{"formula": "B6LiNa5O12", "sg": "C2, no. 5", "case": "element: Li", "xc": "a learned potential, harmonic, on a structure that the potential relaxed and DFT didn't", "ω_upper/ω_lower of the lowest phonon gap (MLIP, 1 if none)": 1.02, "zero-point energy from a machine-learned potential [meV per atom]": 100.3, "vibrational entropy at 298 K from a machine-learning potential [J/(mol K)]": 418, "average vibrational frequency of Li from a machine-learning potential [cm-1]": 268, "rms displacement of Li along one axis at 298 K from a machine-learned potential [Å]": 0.179}
{"formula": "ZrTa2H6", "sg": "I4/mmm", "case": "element: H", "xc": "a learned potential, harmonic, at constant volume, on a structure that the potential relaxed and DFT didn't", "lattice specific heat Cv at 298 K (harmonic phonons, ML potential) [J/(mol K)]": 83.7}
{"formula": "LaCrO3", "sg": "R-3c", "xc": "harmonic phonons (r2SCAN+U, with PBE+U's Born charges)", "average phonon frequency (r2SCAN+U) [cm-1]": 338, "phonon ω_max (r2SCAN+U) [cm-1]": 744, "zero-point energy (r2SCAN+U) [meV per atom]": 62.9, "CV at 298 K (harmonic, r²SCAN+U) [J/(mol K)]": 97.5, "lab value": "LaCrO3 (Pnma): heat capacity 110.53 J/(mol K) (300 K)"}
{"formula": "barium strontium hafnium oxide BaSrHf2O6", "sg": "C2/m, no. 12", "xc": "a learned potential, harmonic, at constant volume, on a structure that the potential relaxed and DFT didn't", "lattice specific heat Cv at 298 K (harmonic phonons, ML potential) [J/(mol K)]": 205}
{"formula": "intermetallic ScAu2Al", "sg": "Fm-3m, no. 225", "xc": "PET-OMAD-S (machine-learned potential)", "lowest zone-center optical phonon frequency (negative if imaginary) [cm-1]": 67.68, "average linear thermal expansion coefficient at 300 K [10⁻⁶/K]": 17.24, "Gruneisen gamma at 300 K": 2.664, "Cp at 300 K [J/(mol K)]": 99.16, "S at 298.15 K [J/(mol K)]": 174.48}
{"formula": "gold antimonide AuSb2", "sg": "Pa-3, no. 205", "case": "at p = 8 GPa", "xc": "GGA-PBEsol", "lowest zone-center optical phonon frequency (negative if imaginary) [cm-1]": 33.09, "average linear thermal expansion coefficient at 300 K [10⁻⁶/K]": 5.379, "Gruneisen gamma at 300 K": 1.159, "Cp at 300 K [J/(mol K)]": 73.50, "S at 298.15 K [J/(mol K)]": 126.69, "lab value": "AuSb2 (Pa-3) at ambient pressure: heat capacity 79.5 J/(mol K) (298 K), standard entropy 133.4 J/(mol K) (298.15 K, adiabatic calorimetry)"}
{"formula": "Y2ZrO5", "sg": "P21/c", "xc": "a learned potential, harmonic, on a structure that the potential relaxed and DFT didn't", "ω_upper/ω_lower of the lowest phonon gap (MLIP, 1 if none)": 1.02, "zero-point energy from a machine-learned potential [meV per atom]": 63.0, "vibrational entropy at 298 K from a machine-learning potential [J/(mol K)]": 158.4}
{"formula": "rocksalt BaS", "sg": "Fm-3m, no. 225", "xc": "GGA-PBE", "average linear thermal expansion coefficient at 300 K [10⁻⁶/K]": 14.65, "Gruneisen gamma at 300 K": 1.537, "Cp at 300 K [J/(mol K)]": 49.16, "S at 298.15 K [J/(mol K)]": 80.84, "lab value": "linear thermal expansion coefficient 12 10⁻⁶/K (cubic, 298 to 1273 K), heat capacity 49.4 J/(mol K) (298.15 K), standard entropy 78 J/(mol K) (cubic)"}
{"formula": "zincblende SZn", "xc": "GGA-PBEsol", "average linear thermal expansion coefficient at 300 K [10⁻⁶/K]": 6.495, "Gruneisen gamma at 300 K": 0.799, "Cp at 300 K [J/(mol K)]": 45.12, "S at 298.15 K [J/(mol K)]": 58.46, "lab value": "linear thermal expansion coefficient 6.3 10⁻⁶/K (cubic, polycrystal, CVD, hot isostatically pressed, multispectral grade), Grüneisen parameter -0.14 (zincblende, low-temperature limit, from thermal expansion), heat capacity 10.8 cal/(mol K) (sphalerite, 298 K), standard entropy 58.66 J/(mol K) (sphalerite, 298.15 K)"}
{"formula": "NaCl-type ILi", "xc": "GGA-PBEsol", "average linear thermal expansion coefficient at 300 K [10⁻⁶/K]": 45.83, "Gruneisen gamma at 300 K": 2.025, "Cp at 300 K [J/(mol K)]": 51.80, "S at 298.15 K [J/(mol K)]": 82.98, "lab value": "linear thermal expansion coefficient 56 10⁻⁶/K (rocksalt), Grüneisen parameter 2.19 (NaCl structure, from thermal data), heat capacity 51 J/(mol K) (298.15 K, evaluated compilation), standard entropy 85.77 J/(mol K) (298.15 K)"}
{"formula": "zincblende CdSe", "xc": "GGA-PBEsol", "average linear thermal expansion coefficient at 300 K [10⁻⁶/K]": 3.649, "Gruneisen gamma at 300 K": 0.406, "Cp at 300 K [J/(mol K)]": 48.18, "S at 298.15 K [J/(mol K)]": 86.26, "lab value": "CdSe (P63mc): linear thermal expansion coefficient 3.8 10⁻⁶/K (300 K), standard entropy 80.3 J/(mol K) (298 K); CdSe (wurtzite, P63mc): heat capacity 49.4 J/(mol K) (300 K)"}
{"formula": "ordered Ga0.75Al0.25Sb", "sg": "R3m, no. 160", "xc": "PET-OMAD-S (machine-learned potential)", "S at 298.15 K [J/(mol K)]": 74.76}
{"formula": "intermetallic ErMgGa3", "sg": "Cmcm, no. 63", "xc": "a learned potential, quasi-harmonic to first order, at constant pressure, on a structure that the potential relaxed and DFT didn't", "heat capacity at constant pressure at 300 K by a learned potential [J/(mol K)]": 121.5}
{"formula": "Co3OsSb12", "sg": "R-3", "xc": "PBEsol, quasi-harmonic to first order, at constant pressure, with the electrons' part, if any", "constant-pressure heat capacity at 300 K calculated with PBEsol [J/(mol K)]": 389}
{"formula": "Sr6In4Pb", "sg": "P4/mmm", "xc": "a learned potential, harmonic, on a structure that the potential relaxed and DFT didn't", "ω_upper/ω_lower of the lowest phonon gap (MLIP, 1 if none)": 1, "zero-point energy from a machine-learned potential [meV per atom]": 15.7, "vibrational entropy at 298 K from a machine-learning potential [J/(mol K)]": 547}
{"formula": "lithium silicide LiSi", "sg": "I4_1/a, no. 88", "xc": "PBEsol, quasi-harmonic to first order, at constant pressure, with the electrons' part, if any", "constant-pressure heat capacity at 300 K calculated with PBEsol [J/(mol K)]": 43.4}